DFT results

Compound; Symmetry; Method; Computed bandgap energy [eV]; observed
beta-K2SO4; -; r²SCAN0; 8.63; -
GeSi4C5; I-4; hybrid DFT (HSE06); 2.32; -
Rb2SnF8; C2/m; DFT (r2SCAN); 3.94; -
Ti3O5(OH)2; C2/m; HSE06+D3; 4.90; Ti3O5(OH)2 (layered trititanate, C2/m): band gap 3.65 eV (nanostructure, UV-vis diffuse reflectance)